Simulation summary

With CAM-B3LYP, we obtain for Bi2 Br1 La1 O4 (P4/mmm) a volume of 18.9 Å³ per atom.

Calculations on B1 Ga2 Pt6 (Fm-3m) with r²SCAN yield a volume of 14.6 Å³ per atom.

Calculations on Au1 Mn1 Zn4 (P6/mmm) with r²SCAN yield a volume of 14.6 Å³ per atom.

With r²SCAN, we obtain for Ge1 Li2 O10 Si1 V2 (Pm) a volume of 11.6 Å³ per atom.

With PBEsol, we obtain for MgHgGe2As4 (I-4) (-1.2% uniaxial strain along [001]) a volume of 24.7 Å³ per atom.

Calculations on Cl6 Cs2 K1 La1 (Fm-3m) with optB88-vdW yield a volume of 37.0 Å³ per atom.

With EAM (force field), we obtain for MoCo2Pt (I4/mmm) (remark: doubtful) a volume of 13.1 Å³ per atom.

Calculations on Al2 La3 Mg1 (P-3m1) with r²SCAN yield a volume of 28.8 Å³ per atom.

With r²SCAN+rVV10, we obtain for Al1 Ga1 Te3 (Cc) a volume of 31.4 Å³ per atom.

Calculations on Al3InSe4 (Pm-3m) (+0.8% uniaxial strain along [110]) with PET-MAD-S 1.6 (machine-learned potential) yield a volume of 21.3 Å³ per atom.

Calculations on Si1 Sn1 (P63mc) (+1% biaxial strain in the (0001) plane) with PET-OMAD-S (machine-learned potential) yield a volume of 27.3 Å³ per atom.

With HSE06+D3(BJ), we obtain for C6H10O3 (P32) a volume of 8.6 Å³ per atom. When it is measured, the volume is 8.81 Å³/atom (180 K, diffraction).